stannite copper zinc silicon sulfide (I-42m), F_S center by HSE => (+/-) thermodynamic transition level above the valence band edge 1.81 eV, (+/-) thermodynamic transition level below the conduction band edge 0.74 eV
barium gallium bismuth antimonide Ba2GaBiSb (Pmmn) by r2SCAN+rVV10 => stiffness coefficient c44 18.4 GPa, stiffness coefficient c55 12.4 GPa, stiffness coefficient c66 14.0 GPa
Li8Sb2Te (I4/mmm) by r²SCAN => theoretical density 3.37 g/cm³, energy above the convex hull of competing phases 21 meV per atom, atomisation energy per atom 2.66 eV per atom
orthorhombic magnesium silicon nitride (Pna21) by r²SCAN => enthalpy of formation -1.4 eV per atom
intermetallic Ta2Rh5Ni (Pbam), Fe_Ni center, 1 out of 4 by r²SCAN => substitution energy E_sub 0.3 eV
potassium magnesium cadmium phosphide K2MgCdP2 (P-4m2) by PET-OMAD-S (machine-learned potential) (remark: without LO-TO splitting) => highest Γ-point phonon frequency 295 cm^-1
Y2Zn2Se5 (I-4m2) by r2SCAN+rVV10 => net magnetization 0.0 μB per atom
Hf4ZrN5 (I4/m) by r²SCAN => bulk modulus 278 GPa
pyrochlore samarium dititanate by HSE (remark: 4f levels left out) => calculated minimum vertical gap between the valence and conduction bands 4.48 eV [experiment: band gap 3.5 eV]
intermetallic Ba2Pt2In3Sn (Cm) by r²SCAN => calculated band gap 0.0 eV
tin cadmium sulfide SnCdS2 (P-3m1) by HSE => calculated band gap 0.6 eV
α-SnSe (Pnma), Sn on Se's site, in the growth that favours it most by r2SCAN+rVV10 with HSE06 band edges => defect formation energy E^f for a mid-gap Fermi level 1.57 eV
CsCl-type iron monosilicide, -1% (110) biaxial strain by r²SCAN (remark: without LO-TO splitting) => highest Γ-point phonon frequency 370 cm^-1 [experiment: unstrained FeSi (cubic B20, P213): highest zone-centre phonon 436 cm⁻¹ (Raman scattering)]
monoclinic rubidium tantalate, (001)-oriented surface by r²SCAN => γ_surf 0.4 J/m^2
rubidium mercury fluoride Rb4HgF7 (C2/m) by r²SCAN => electron effective mass along a 18 m₀
rubidium sodium manganese chloride RbNaMnCl4 (P21/m) by r2SCAN+U+rVV10 => cell volume per atom 28 Å³ per atom
iron indium chloride Fe2InCl8 (Cm) by r2SCAN+U+rVV10 shifted to the HSE06 gap => refractive index extrapolated to infinite wavelength 1.92, optical permittivity ε_opt 3.70, real part of the complex refractive index at 589 nm 1.93, optical anisotropy Δn in the long-wavelength limit 0.212, birefringence at 589 nm 0.117, lowest photon energy with direct absorption coefficient α_dir ≥ 1 μm⁻¹ 1.36 eV
zinc silicate-V, +1.5% (001) biaxial strain by GGA-PBEsol => cell volume per atom 10 Å³ per atom [experiment: unstrained Zn2SiO4 (Imma): volume 9.90 Å³/atom (diffraction)]
Pb3Hg3S4Te2 (P3m1) by SOGGA => cell volume per atom 33 Å³ per atom
intermetallic Hf3RhCu2Al3 (P-62m) by r²SCAN => stiffness coefficient c11 237 GPa, stiffness coefficient c12 93.9 GPa, stiffness coefficient c13 122 GPa, stiffness coefficient c33 202 GPa, stiffness coefficient c44 110 GPa
C11H18CdO10 (P-1) by r2SCAN+rVV10 => K/μ 2.80, longitudinal sound velocity vL 4.09 km/s, transverse acoustic velocity 2.01 km/s, average sound velocity 2.26 km/s, Debye temperature (ΘD) 324 K, minimum lattice thermal conductivity 1.0 W/(m K)
intermetallic NiAuZn2 (P4/mmm) by r²SCAN => enthalpy of formation -0.2 eV per atom
iron orthotitanate (C2/c) by r2SCAN+U shifted to the HSE06 gap => calculated absorption onset energy minus bandgap 0.30 eV, lowest photon energy with direct absorption coefficient α_dir ≥ 10 μm⁻¹ 2.51 eV, direct contribution to the absorption coefficient at 589 nm 0.51 per μm, ideal solar cell efficiency for a 0.5 μm thick absorber with direct absorption only 16.8 %
intermetallic CaGa2 (P63/mmc) by r²SCAN => calculated band gap 0.0 eV